DFT results

With r2SCAN, we obtain for Sr2Ag4Sn3Ge (P-4m2) a density of states at the Fermi level with spin-orbit coupling of 0.40 per eV per atom.

Calculations on nickel-site rhodium (RhNi) in ilmenite-type nickel titanate (1 out of 8) with PBEsol (remark: not the ground state) yield a net spin magnetisation per cell of 13 μB and a max. atomic spin moment m_s of 1.459 μB.

Calculations on rhombohedral RbSmS2(0001)/rhombohedral SrCN2(01-12) with r2SCAN+rVV10 with HSE06 band edges (remark: 4f levels left out) yield a barrier height for holes going from RbSmS2 to SrCN2 of 2.53 eV and a barrier height for electrons going from SrCN2 to RbSmS2 of 1.21 eV.

With r2SCAN+rVV10, we obtain for Y4BiAsTe2 (P2/m) a normalized first moment of the occupied Te 5p projected density of states about E_F of -4.27 eV.

With r2SCAN, with independent particles, we obtain for chalcopyrite ZnGeSb2 (I-42d) (gap: own, wavelength: 365, period: 100, width: 30, height: 150) a thin-film refractive index (n) at λ = 365 nm of 3.55 and an extinction coefficient k of the film at 365 nm of 2.43.

Calculations on Zn4Sn3GeN8 (P1) (under 15 GPa) with PBEsol yield a softest optical mode frequency at q = 0 (negative if unstable) of 92.58 1/cm.

With r2SCAN, we obtain for Sc2MgPd4Al (R-3m) a reflectivity (450 nm) of 33 %, a reflectivity (550 nm) of 41 %, a reflectivity (633 nm) of 48 % and a reflectivity (650 nm) of 54 %.

With r2SCAN + SOC, we obtain for AgIn5S8 (C2) an energy separation of the spin-split valence bands of 0.00 meV, a spin-splitting parameter α of the valence band of 0.07 eV Å and a spin-orbit-induced spin splitting in the conduction band of 0.00 meV.

With r2SCAN, we obtain for the (001) surface of Ni2PtSi6 (C2/c) (no spin) an E_vac − E_F of 4.59 eV.

With r2SCAN+rVV10, we obtain for C12H17OP (P21) a C 2p electron count per atom (filled states) of 3.1, a barycentre of the filled part of the C 2p band referenced to the valence band edge E_v of -4.08 eV, a H 1s electron count per atom (filled states) of 0.7, a barycentre of the filled part of the H 1s band referenced to the valence band edge E_v of -4.71 eV, a P 3p electron count per atom (filled states) of 1.9 and a barycentre of the filled part of the P 3p band referenced to the valence band edge E_v of -4.33 eV.

With r2SCAN, we obtain for CrCoSi (Pnma) a spacing between the uppermost valence band and the next one of like spin of 0.07 eV.

With r2SCAN, we obtain for ErPt (Pnma) (remark: 4f levels left out) a calculated electronic band gap of 0.00 eV.

With r2SCAN, we obtain for Ca3RhIn3Sn2 (P-62m) an electric field gradient (EFG) V_zz at calcium nuclei of 0.65 ×10²¹ V/m², an asymmetry parameter η of the Ca EFG tensor of 0.73, a magnitude of e²qQ/h at the Ca site of 0.641 MHz, a highest pure quadrupole resonance frequency of calcium of 0.129 MHz, an electric field gradient (EFG) V_zz at rhodium nuclei of 2.64 ×10²¹ V/m² and an asymmetry parameter η of the Rh EFG tensor of 0.00.

Calculations on Cd2Mg3ZnS6 (Cm) with HSE06 yield a ρ_calc of 3.323 g/cm3, an average nearest-neighbor distance ⟨d_NN⟩ of 2.434 angstrom, a unit-cell parameter a of 14.85 angstrom, a b of 4.035 angstrom, a lattice constant c of 9.582 angstrom and a β angle of the conventional unit cell of 104.7 degrees.

With r2SCAN, we obtain for In4PAsSb2 (Pmm2) (under 6 GPa) a first-shell In bond distance (max.) of 2.719 angstrom and a ΔV/V_0 of -8.864 %.

With r2SCAN, we obtain for Sc6RuGa5 (Cmmm) an optical absorption per unit volume of a small spherical particle in water between 400 and 700 nm of 12 μm²/μm³ and an optical absorption per unit volume of a small spherical particle in water between 700 and 1350 nm of 3.3 μm²/μm³.

With r2SCAN+rVV10, we obtain for C6H4Cl5NSTe2 (P-1) a mean atoms-in-molecules (AIM) charge on C of 0.06 e, a mean atoms-in-molecules (AIM) charge on H of 0.10 e, a mean atoms-in-molecules (AIM) charge on N of -1.29 e, a mean atoms-in-molecules (AIM) charge on Te of 1.61 e, a mean atoms-in-molecules (AIM) charge on S of 0.03 e and a mean atoms-in-molecules (AIM) charge on Cl of -0.54 e.

With r2SCAN, we obtain for Eu2NH (R-3m) a calculated electronic band gap of 0.00 eV.

Calculations on BaRh2(P2O7)2 (P-1) with r2SCAN yield a mean atoms-in-molecules (AIM) charge on Ba of 1.71 e, a mean atoms-in-molecules (AIM) charge on Rh of 1.57 e, a mean atoms-in-molecules (AIM) charge on P of 3.87 e and a mean atoms-in-molecules (AIM) charge on O of -1.45 e.

Calculations on TbHTe (P-6m2) with r2SCAN yield a bulk modulus K of 75 GPa.

Calculations on orthorhombic HfGeTe4(010)/rhombohedral Ba3As2O8(01-12) with r2SCAN+rVV10 with HSE06 band edges yield a barrier height for holes going from HfGeTe4 to Ba3As2O8 of 2.88 eV and a barrier height for electrons going from Ba3As2O8 to HfGeTe4 of -2.74 eV.

Calculations on ZrTiSi2O8 (Immm) with PBEsol (remark: without LO-TO splitting) yield a top zone-centre optical mode of 858 1/cm.

With r2SCAN+rVV10, we obtain for Hf4Bi3Te (Pmmn) a Hf 5d electron count per atom (filled states) of 3.1, a normalized first moment of the occupied Hf 5d projected density of states about E_F of -1.83 eV, a Bi 6s electron count per atom (filled states) of 1.7, a normalized first moment of the occupied Bi 6s projected density of states about E_F of -10.74 eV, a Bi 6p electron count per atom (filled states) of 3.4 and a normalized first moment of the occupied Bi 6p projected density of states about E_F of -2.45 eV.

Calculations on neutral antisite molybdenum on the niobium sublattice (MoNb) (site 1 of 4) in Nb7Mo (P4/mmm) (supercell of 32 atoms) with PBEsol yield a density of electronic states g(E) within roughly 0.4 eV on either side of the Fermi level of 1.203 states/eV per atom.

With r2SCAN, we obtain for Mg3PtGa3Si2 (P-62m) a ⟨V_Bader⟩(Mg) of 6.1 Å3, a ⟨V_Bader⟩(Pt) of 27.3 Å3, a ⟨V_Bader⟩(Ga) of 16.9 Å3 and a ⟨V_Bader⟩(Si) of 28.7 Å3.

With r2SCAN, we obtain for Ta2AuC (R-3m) a Ta 5d electron count per atom (filled states) of 3.9, a normalized first moment of the occupied Ta 5d projected density of states about E_F of -3.58 eV, an Au 5d electron count per atom (filled states) of 9.5, a normalized first moment of the occupied Au 5d projected density of states about E_F of -4.92 eV, a C 2p electron count per atom (filled states) of 3.3 and a normalized first moment of the occupied C 2p projected density of states about E_F of -5.28 eV.

With r2SCAN, we obtain for ScCoIrIn (F-43m) a bulk modulus K of 145 GPa.

With HSE06, we obtain for ScBiS (P4/nmm) (remark: doubtful: the k-mesh, or the interpolation on it, may be too coarse) a density of electronic states g(E) within roughly 0.2 eV on either side of the Fermi level of 0.054 states/eV per atom.

With PBEsol + SOC, we obtain for Sc2PtAuGe2 (P3m1) a resistivity ρ at 300 K of 27.0 uOhm cm.

With r2SCAN, we obtain for Ca3Ga4O9 (Cmm2) a V/N of 13.3 Å³ per atom. In experiments on Ca3Ga4O9 (Cmm2), the volume is 13.39 Å³/atom (diffraction).

With r2SCAN, we obtain for HfZr2RhAu2Al3 (Amm2) an optical absorption per unit volume of a small spherical particle in water between 400 and 700 nm of 15 μm²/μm³ and an optical absorption per unit volume of a small spherical particle in water between 700 and 1350 nm of 5.1 μm²/μm³.

With r2SCAN, we obtain for Ca3Au3Ga8 (C2/m) a ⟨V_Bader⟩(Ca) of 13.6 Å3, a ⟨V_Bader⟩(Au) of 26.6 Å3 and a ⟨V_Bader⟩(Ga) of 18.7 Å3.